Simulation summary

Crystal  Space group  System  Method  Remark  Result  experimental value
Ti₂PtAl  I4/mmm, tetragonal  -  DFT-PBEsol  -  lowest q = 0 optical phonon frequency ν_opt (minus sign if imaginary) 137.4 cm-1  -
PbSb₂Te₄  P-3m1, trigonal  -  DFT-HSE06  -  calculated E_g^dir 1.06 eV  -
sodium  C2/m, monoclinic  -  EAM (force field)  doubtful: it relaxed to a cell whose proportions differ from the given one's by over 8%  cell volume per atom 41.2 A^3/atom  Na (Im-3m): volume 37.98 Å³/atom (78 K, diffraction)
WGaAl4  P6322  -  DFT-r2SCAN  -  minimum over directions of the r2SCAN phonon-limited resistivity ρ at 300 K 7.69 micro-ohm cm; maximum-to-minimum directional resistivity ratio from the r²SCAN functional 2.16; r2SCAN electron-phonon resistivity at 77 K in the Ziman approximation 0.99 micro-ohm cm; phonon-limited temperature coefficient of resistivity α (r2SCAN, 300 K) 0.402 % per K; τ_Drude (300 K, r2SCAN) 32.6 fs; Drude plasma frequency calculated with r2SCAN 4.00 eV  -
thallium indium disulfide  R-3m, rhombohedral  -  DFT-HSE06  -  calculated bandgap energy 1.13 eV  TlInS2 (monoclinic layered, C2/c): band gap 2.23 eV (300 K, optical measurements)
hexagonal magnesium diboride  -  -  DFT-r2SCAN  -  total magnetic moment per atom 0.00 μ_B/atom  -
MnIrAl2  P4/mmm  -  DFT-r2SCAN  -  enthalpy of formation -0.65 eV atom⁻¹  -
SrB2O3F2  P31m  -  DFT-r2SCAN  -  density 4.12 g/cm³; energy above the lowest-energy combination of other phases 16 meV atom⁻¹; cohesive energy 6.24 eV atom⁻¹  -
Li₂NiFeO₄  C2/c, monoclinic  -  r2SCAN+U  -  largest local moment 3.96 μ_B; magnetic polarization J 0.00 T; energy of the lowest non-ferromagnetic order relative to the ferromagnetic state -15 meV per magnetic atom  -
zeta′-Au₅Sn  -  +1.6% [0001] uniaxial strain  DFT-PBEsol  -  out-of-plane (c-axis) ρλ product 20.45 10⁻¹⁶ Ω m²; uniaxial stress (tension positive) 1.911 GPa  -
ordered Al₀.₅In₀.₅N  Cm, monoclinic  arsenic substitutional on nitrogen (site 4 of 4), 1/16 substitution  DFT-PBE  -  a 12.46 Å; b 3.369 Å; unit-cell parameter c 5.908 Å; ⟨d_NN⟩ (dopant site, 4-fold coordination) 2.405 Å; relative change in mean atomic volume 4.597 %  -
hcp La  P63/mmc  -  PBEsol+SOC  -  D(E) averaged from about 0.2 eV below to about 0.2 eV above E_F 1.910 states/eV per atom  -
Zr₂MnFe₃  P6₃/mmc, hexagonal  -  DFT-r2SCAN  -  total magnetic moment per atom 1.22 μ_B/atom  -
aluminum orthophosphate  R-3, rhombohedral  -  r2SCAN+rVV10  -  density 2.32 g/cm³; energy above the lowest-energy combination of other phases 42 meV atom⁻¹; cohesive energy 5.96 eV atom⁻¹  AlPO4 (phase not stated): density 2.56 g/cm³ (296 K)
PdNi₃  Cmmm, orthorhombic  +1% [001] uniaxial strain  DFT-PBE  -  cell volume per atom 12.2 A^3/atom  -
indium monotelluride  R3m, rhombohedral  two-dimensional (2D) nanosheet, layer count 2  SCAN  doubtful  surface ionisation energy 5.24 eV  -
ScFe₂Ge₂  I4/mmm, tetragonal  -  DFT-r2SCAN  -  cell volume per atom 15.5 A^3/atom  -
BeGeN₂  Pmc2₁, orthorhombic  -  DFT-HSE06  -  calculated bandgap energy 4.86 eV  band gap 4.9 eV (powder, diffuse reflectance)
K₂Pd₃S₆  C2/m, monoclinic  -  r2SCAN+rVV10  -  enthalpy of formation -0.66 eV atom⁻¹  -
TaNbSi  P3m1, trigonal  -  DFT-r2SCAN  -  enthalpy of formation -0.04 eV atom⁻¹  -
Na₂SnBi  P4/mmm, tetragonal  -  DFT-PBEsol  -  density 5.81 g/cm³; DOS at the Fermi level 0.43 per eV per atom  -
VSiB  I4₁/amd, tetragonal  -  DFT-r2SCAN  -  density 5.01 g/cm³; energy above the lowest-energy combination of other phases 28 meV atom⁻¹; cohesive energy 5.78 eV atom⁻¹; DOS at the Fermi level 0.25 per eV per atom  -
LiAlO2  I-42d  -  DFT-HSE06  -  calculated E_g^dir 7.15 eV; density 2.72 g/cm³; energy above the lowest-energy combination of other phases 24 meV atom⁻¹  LiAlO2 (phase not stated): density 2.554 g/cm³
SrBiSe₂F  -  two-dimensional (2D) nanosheet, cell parameters taken from SrBiS₂F  LAK  -  average electron effective mass 0.20 m0  -
Ti2Al  I4/mmm  -  DFT-r2SCAN  -  total magnetic moment per atom 0.00 μ_B/atom  -
TaVC₂  P-6m2, hexagonal  -  DFT-r2SCAN  -  compression modulus 295 GPa  -
CsC₈P  P-1, triclinic  -  r2SCAN+rVV10  -  cell volume per atom 14.3 A^3/atom  -
LaCu4Fe3O12  Im-3  -  r2SCAN+U  -  calculated E_g^dir 0.39 eV  -
magnesium chromate  Cmcm, orthorhombic  temperature: 300  DFT-r2SCAN  -  four-phonon scattering fraction for heat-carrying modes at 300 K from the Boltzmann transport equation with r2SCAN 9 %; phonon mean free path at 50% cumulative lattice thermal conductivity at 300 K (BTE, r2SCAN) 23.3 nm  -
BaSiTe₃  Pnma, orthorhombic  temperature: 300  Boltzmann equation in PET-MAD, on a structure that the potential relaxed and DFT didn't  -  average lattice thermal conductivity at 300 K from the Boltzmann transport equation with a machine-learned potential 0.57 W/m·K; largest principal value of the lattice thermal conductivity tensor at 300 K (machine learning interatomic potential, phonon BTE) 0.85 W/m·K; lowest principal lattice thermal conductivity (LTC) at 300 K from a phonon BTE calculation with a machine learning potential (MLP) 0.40 W/m·K; κ_L,max/κ_L,min at 300 K (MLIP, BTE) 2.14; orientation-averaged phonon thermal conductivity at 300 K excluding phonon-isotope scattering (BTE with MLIP force constants) 0.59 W/m·K; MLIP-BTE average phonon linewidth normalized by frequency at 300 K 5.9 %  -
LaScAg₂O₄  P2/c, monoclinic  m/n superlattice, m = 2, n = 2  DFT-PBEsol  doubtful  hole effective mass m_h* harmonically averaged over directions 1.528 m0  -
hexagonal vanadium diboride  -  -  DFT-r2SCAN  -  basal-plane resistivity scaling figure of merit (ρ_0λ) 7.955 10⁻¹⁶ Ω m²; out-of-plane (c-axis) ρλ product 6.174 10⁻¹⁶ Ω m²  -